First-principles data

Cr4TiTe8 in P-3m1, trigonal by r2SCAN+rVV10 -> shear modulus 32.9 GPa, Young's modulus 80.9 GPa, Poisson ratio 0.23, density 6.42 g/cm³, hydrostatic bulk modulus 49.0 GPa, universal anisotropy index 0.48
alpha-lithium aluminum hexahydride by DFT-HSE06 -> theoretical least direct gap 4.92 eV, theoretical band gap with spin-orbit coupling 4.67 eV
Ir6Zn5Ga in Immm, orthorhombic by DFT-r2SCAN -> permittivity at 633 nm (ε1) -0.37, permittivity at 633 nm (ε2) 6.2
SrLaAu2P2 in P-3m1 by DFT-PBEsol -> resistivity times mean free path, ρλ (in the basal plane) 23.45 10⁻¹⁶ Ω m², resistivity times mean free path, ρλ (along c) 79.74 10⁻¹⁶ Ω m², Poisson's ratio (Hill average) 0.276, longitudinal speed of sound in a polycrystal 4.143 km/s, transverse speed of sound in a polycrystal 2.304 km/s, elastic Debye temperature 272.1 K
LiCuO2 in I41/amd, tetragonal by r2SCAN+U -> bulk modulus 95 GPa
Ta6NbRu2 in C2/m, monoclinic by DFT-r2SCAN -> width of hyperbolic range 0.00 eV, mean interband ε2 from 800 to 2500 nm 55
ScCu2AlO4 in P-3m1, trigonal by r2SCAN+D3(BJ)-ATM -> formation energy -2.38 eV/atom
Sr2Mn2OTe2F2 in I4/mmm, -1% uniaxial strain along [110] by CHGNet 0.3.0 (machine-learned potential) -> energy relative to the unstrained cell 0.357 meV/atom, uniaxial stress, positive in tension -0.512 GPa
Na4SnSe4 in P-421c by r2SCAN+rVV10 shifted to the HSE06 gap -> refractive index at 589 nm (across c) 2.33, refractive index at 589 nm (along c) 2.35
CuFe2(AsO4)2(OH)2 in P-1, triclinic by DFT-HSE06 -> theoretical least direct gap 3.90 eV
Fr2ZnTe2 in C2/c, monoclinic, substitutional As impurity at the Te site (As_Te), 1 in 12 by DFT-r2SCAN -> lattice constant a 10.73 Å, lattice constant b 15.57 Å, lattice constant c 7.205 Å, mean distance from the doped site to its 2 nearest neighbours 2.498 Å, change in volume per atom -0.887 %
Ti7Ge in Pm-3, cubic by DFT-HSE06 -> lowest optical phonon at the zone centre (negative if imaginary) 111.9 cm⁻¹
MgB4(001) covered by BeO(10-10) by r2SCAN+rVV10 with HSE06 band edges -> valence offset (film less substrate) -4.92 eV, conduction offset (film less substrate) 4.00 eV
BaVO3Cl in Pnma, orthorhombic by DFT-r2SCAN -> distance to the next valence band 0.00 eV
SrLaO in C2/m, (100) surface, ending in Sr over Sr and 2 La by r2SCAN+rVV10 -> tensile surface stress averaged over directions 0.1 N/m
Ca2NiIr3Ga4 in P-4m2, tetragonal by DFT-r2SCAN -> states at the Fermi level per eV per atom of its element (Ca 3d) 0.18, states at the Fermi level per eV per atom of its element (Ni 3d) 0.29, states at the Fermi level per eV per atom of its element (Ir 5d) 0.36, states at the Fermi level per eV per atom of its element (Ga 4s) 0.055, states at the Fermi level per eV per atom of its element (Ga 4p) 0.28
Li6YLuAs4 in C2/m, +2% biaxial strain in the (100) plane by TASK -> theoretical smallest direct gap 1.057 eV
Na4ZnCr3O8 in R-3m by r2SCAN+U -> colour CIELAB (L*) 39, colour CIELAB (a*) -1, colour CIELAB (b*) -6, colour CIELAB (C*) 6
lammerite (Cu3(AsO4)2) in P21/c, (100) surface, ending in Cu over half a plane of O and O, from the bulk band edges by DFT-r2SCAN -> surface ionization energy 6.40 eV
K3ReH6 in Fm-3m, cubic by DFT-r2SCAN -> formation energy -0.14 eV/atom
Cu2MgO4 in Cmcm, orthorhombic by DFT-r2SCAN -> bulk modulus 186 GPa
magnesite (MgCO3) in R-3c by B3LYP -> isotropic shear modulus 66.8 GPa, isotropic Young's modulus 167 GPa, isotropic Poisson's ratio 0.246, elastic constant C11 252 GPa, elastic constant C12 73.6 GPa, elastic constant C13 53.7 GPa [lab value: shear modulus = 67.93 GPa (calcite type, 298 K, Hill average from measured single-crystal stiffnesses, ultrasonic pulse), Young's modulus = 169.7 GPa (magnesite), Poisson's ratio = 0.247 (magnesite), C11 = 259 GPa (ultrasonic), C12 = 82.9 GPa (Brillouin spectroscopy), C13 = 61 GPa (Brillouin scattering)]
Sr2Au4Sn3Bi in P-4m2 by DFT-r2SCAN -> interband ε2 (3 eV) 12, interband ε2 (5 eV) 6.0
BaAl2ZrO6 in P4/mmm by DFT-PBEsol -> electron effective mass 0.59 m_e